Computed values

Crystal	Symmetry	System	Functional	Cell volume per atom [Å³/atom]	observed
monoclinic Sc₂FeZnC	C2/m, monoclinic	-	SevenNet-l3i5 (machine-learned potential)	15.5	-
tetragonal Cs₂MnInF₆	P4₂/mmc, tetragonal	-	r2SCAN meta-GGA	18.5	-
Cd5P2I4	P31m	-	r²SCAN+rVV10	34.2	-
tetragonal BaCu₂InS₄	I4̄2m, tetragonal	-	r2SCAN meta-GGA	22.3	-
Hf3Ti3In2	Immm	-	r2SCAN meta-GGA	20.3	-
monoclinic Ba₂HgS₂Br₂	C2/m, monoclinic	-	HISS+SOC	38.7	-
Sc4PdPt2Zn	R-3m	-	r2SCAN meta-GGA	17.9	-
trigonal Hf₄NbS₈Te₂	P3m1, trigonal	+2% [112̄0] uniaxial strain	rVV10	24.0	-
tetragonal Ti₄N₃	I4/mmm, tetragonal	at 10 gigapascals	DFT (PBEsol)	10.2	-
orthorhombic Y₂Au₂Te	Amm2, orthorhombic	-	DFT (PBEsol)	25.7	-
monoclinic Pd₂AlGe	P2₁/c, monoclinic	-	DFT (PBEsol)	15.5	-
monoclinic AuSi₄P₂	C2/m, monoclinic	-	SG4	17.0	-
cubic Zr₆ZnGa	Fm3̄m, cubic	-	r2SCAN meta-GGA	20.5	-
orthorhombic KLiCuPO₄	P2₁2₁2, orthorhombic	-	HSE06 hybrid DFT	12.6	-
In2SbSe	P4/mmm	-	r2SCAN meta-GGA	26.5	-
rhombohedral Sn₅Te₆	R3̄m, rhombohedral	-	r²SCAN+rVV10	31.8	-
cubic Th₄CN₃	Pm3̄m, cubic	-	r2SCAN meta-GGA	17.8	-
chalcopyrite AgAlS₂	-	-	r²SCAN+rVV10	20.9	volume = 20.80 Å³/atom (diffraction)
tetragonal Pb₁₅GdPS₁₅	I4mm, tetragonal	-	HSEsol	25.7	-
monoclinic Rb₃NdTm₂Se₆	C2/m, monoclinic	-	r²SCAN+rVV10	30.2	-
Mn2Rh3Sb	P-3m1	-	DFT (PBEsol)	14.6	-
monoclinic Pt₃TeS₂Se₃	Cm, monoclinic	-1% [010] uniaxial strain	r²SCAN+D3(BJ)	21.1	-
orthorhombic HfPtCo₂Ni₂	Imm2, orthorhombic	(3,3) superlattice	SevenNet-0 (machine-learned potential)	12.9	-
Y2CoCuO6	R-3	-	r2SCAN meta-GGA	10.6	-
tetragonal Pb₄CdS₃Se₂	I4mm, tetragonal	-	HSEsol	25.7	-
orthorhombic Pt₅Cu₂Al₇	Cmmm, orthorhombic	-1.6% (001) biaxial strain	PET-OMat-S (machine-learned potential)	14.3	-
rhombohedral ScZrP₂	R3̄m, rhombohedral	-	DFT-LDA	17.5	-
rhombohedral Cs₆RuF₁₂	R3̄, rhombohedral	-	r2SCAN meta-GGA	28.5	-
Li2RhCl6	P21/c	-	r2SCAN meta-GGA	21.7	-
monoclinic C₂H₅F₆N₂As	P2₁/c, monoclinic	-	HSE06+D3	10.5	-
tetragonal RbLiMgSe₂	I4̄m2, tetragonal	-	DFT (PBEsol)	25.6	-
orthorhombic BaYAuTe₃	Cmcm, orthorhombic	-	r²SCAN+rVV10	31.6	-